Calculated properties

r2SCAN meta-GGA run on Ca4IrO6 (R-3c) finished: elastic constant (C11) = 157 GPa, elastic constant (C12) = 104 GPa, elastic constant (C13) = 79.2 GPa, elastic constant (C33) = 267 GPa, elastic constant (C44) = 65.1 GPa, elastic constant (C14) = 3.6 GPa
r2SCAN+rVV10 run on Pr3RuI3 (P21/m) finished: states at the Fermi level = 0.099 per eV per atom
r2SCAN+rVV10 run on C14H6AgN7O3 (Cm) finished: elastic constant (C44) = 6.8 GPa, elastic constant (C55) = 4.0 GPa, elastic constant (C66) = 2.2 GPa, elastic constant (C15) = 1.2 GPa, elastic constant (C25) = 1.1 GPa, elastic constant (C35) = 4.6 GPa
r2SCAN+rVV10 run on Sn2S3(001) deposited on BaF2(111) finished: work of separation = 0.283 J/m², shortest distance across = 2.33 Å, interface dipole = 0.701 eV
r2SCAN meta-GGA run on La3Re2O10 (C2/m) finished: energy above hull = 0.0 meV/atom, cohesive energy = 6.54 eV/atom, density = 7.87 g/cm³, formation energy with spin-orbit coupling = -2.848 eV/atom
r2SCAN meta-GGA run on Cu2ZnO4 (P-1) finished: hole mass (at 9° from the normal to the bc plane) = 1.2 m_e, hole mass (at 19° from c) = 3.1 m_e, hole mass (at 16° from b) = 5.0 m_e
GGA-PBEsol run on LaRuSiO (P4/nmm) finished: formation energy = -1.82 eV/atom
r2SCAN+U run on CuMnSbO4 (P2/m) finished: formation energy = -1.47 eV/atom
PET-OMAD-S (machine-learned potential) run on Ga3Al4P3As4 (R3m) finished: elastic constant C44 = 33.31 GPa, Poisson's ratio (Hill average) = 0.274, Vickers hardness (empirical estimate) = 5.815 GPa, longitudinal speed of sound in a polycrystal = 5.649 km/s, transverse speed of sound in a polycrystal = 3.151 km/s, elastic Debye temperature = 374.5 K
SevenNet-l3i5 (machine-learned potential) run on La2Ir2Ni (C2/m), neutral vacancy on the Ir sublattice, 30 atoms per supercell, pure elements as reference finished: formation energy = 1.83 eV
r2SCAN+rVV10 with HSE06 band edges run on InS (R3m), Se substituting for S, Wyckoff site 3a, (x, y, z) = (0, 0, 0.5), atomic chemical potentials minimizing the defect formation energy finished: formation energy with Fermi level at valence band top (charge 0) = 0.04 eV
HSE06 hybrid DFT run on Nb3VP4 (P3m1) finished: density of states within about 0.2 eV of the Fermi level = 0.471 states/eV per atom, shear modulus (Hill average) = 104.5 GPa, Young's modulus (Hill average) = 265.0 GPa, elastic constant C11 = 285.8 GPa, elastic constant C12 = 112.2 GPa, elastic constant C13 = 157.8 GPa
revTPSS run on CaAg4Al (Cmmm) finished: density = 7.03 g/cm³, states at Fermi level = 0.47 per eV per atom
r2SCAN meta-GGA run on Dy2FeC4 (Ibam) finished: shear modulus = 70.5 GPa, Young's modulus = 184 GPa, Poisson ratio = 0.30, density = 7.95 g/cm³, hydrostatic bulk modulus = 153 GPa, universal anisotropy index = 1.1
r2SCAN meta-GGA run on Mn4GeSe8 (R-3m) finished: shear modulus = 27.2 GPa, Young's modulus = 66.1 GPa, Poisson ratio = 0.21, density = 5.26 g/cm³, hydrostatic bulk modulus = 36.8 GPa, universal anisotropy index = 0.45
r2SCAN meta-GGA run on MgRhGe (I4/mmm) finished: elastic constant (C11) = 190 GPa, elastic constant (C12) = 58.6 GPa, elastic constant (C13) = 65.1 GPa, elastic constant (C33) = 176 GPa, elastic constant (C44) = 34.8 GPa, elastic constant (C66) = 86.6 GPa
r2SCAN meta-GGA run on BaSr2Ga2Ge2 (Immm) finished: resistivity rise at 300 K = 0.35 % per K, resistivity at 77 K = 19 μΩ cm, resistivity of 8nm wire along best of three axes at 300 K = 66 μΩ cm, current weighted mean free path at 300 K = 5.1 nm, Drude lifetime at 300 K = 9.7 fs, electronic thermal conductivity by Wiedemann Franz at 300 K = 8.0 W/(m K)
r2SCAN meta-GGA run on ZrSi2O6 (C2/c) finished: volume = 12.8 Å³/atom
r2SCAN meta-GGA run on Mn3Fe (Cmcm) finished: magnetic moment = 1.28 μB/atom
r2SCAN+rVV10 run on C20H31N8O11V3Zn2 (P1) finished: shear modulus = 8.7 GPa, Young's modulus = 22.9 GPa, Poisson ratio = 0.31, density = 1.98 g/cm³, hydrostatic bulk modulus = 18.4 GPa, universal anisotropy index = 2.5
r2SCAN+rVV10 run on Sc3Bi2Se (C2/m) finished: mean interband ε2 from 800 to 2500 nm = 11
r2SCAN+rVV10 run on BiCuTiO4 (Cc) finished: calculated band gap = 0.46 eV
r2SCAN meta-GGA run on Zn2NBr (Pnma) finished: hole mass (along a) = 0.72 m_e, hole mass (along c) = 1.3 m_e, hole mass (along b) = 30 m_e
HSE06 hybrid DFT run on ZrNbMo2Ge2 (P4mm) finished: density of states within about 0.2 eV of the Fermi level = 0.496 states/eV per atom
HSE06 hybrid DFT run on C7H8CuIN2O (P-1), (01-1) facet, terminated by H (out of OH2) over OH (out of OH2) and CH, from the bulk band edges finished: surface ionization energy = 5.46 eV
r2SCAN meta-GGA run on Sr3CePu2N6 (C2/m) finished: volume = 16.7 Å³/atom
a hybrid's calculation of manganese's light (HSE06 ΔSCF on r2SCAN+U's structure, scaled to measurement) run on MgCdSeS (Pca2_1) finished: energy of Mn²⁺'s emission = 2.189 eV
r2SCAN+rVV10 run on In2TeSe4 (I4/m) finished: field gradient Vzz (In) = -5.30 ×10²¹ V/m², field gradient's asymmetry (In) = 0.00, quadrupole coupling size (In) = 98.9 MHz, highest NQR line (In) = 16.5 MHz, field gradient Vzz (Te) = -126 ×10²¹ V/m², field gradient's asymmetry (Te) = 0.00
r2SCAN meta-GGA run on MgTa2Ru5B2 (P4/mbm) finished: interband ε2 (0.5 eV) = 42, interband ε2 (0.75 eV) = 27, interband ε2 (1 eV) = 25, interband ε2 (1.25 eV) = 21, interband ε2 (1.5 eV) = 17, interband ε2 (2 eV) = 23
r2SCAN+U and HSE06 run on Y2FeCrO6 (P2_1/c) finished: electronic permittivity = 4.81, ionic permittivity = 15.1, refractive index = 2.19, birefringence = 0.047, reflectance below the gap = 0.140, electronic polarisability = 14.9 Å³ per formula unit
HSE06 hybrid DFT run on UPTe (P4/nmm) (remark: doubtful: it relaxed to a cell whose proportions differ from the given one's by over 8%) finished: density of states within about 0.2 eV of the Fermi level = 0.258 states/eV per atom, spin polarisation near the Fermi level = 26.46 %, largest spin moment on one atom = 1.948 μB [lab value: UPTe (I4/mmm): ordered moment 1.44 μB (for U, 4.2 K, neutron powder diffraction)]
r2SCAN meta-GGA run on LaBiO4 (P2_1/c), temp. 600 K finished: frequency below which heat is carried in 100 nm grains (50%) = 57 cm-1, frequency below which heat is carried in 100 nm grains (90%) = 192 cm-1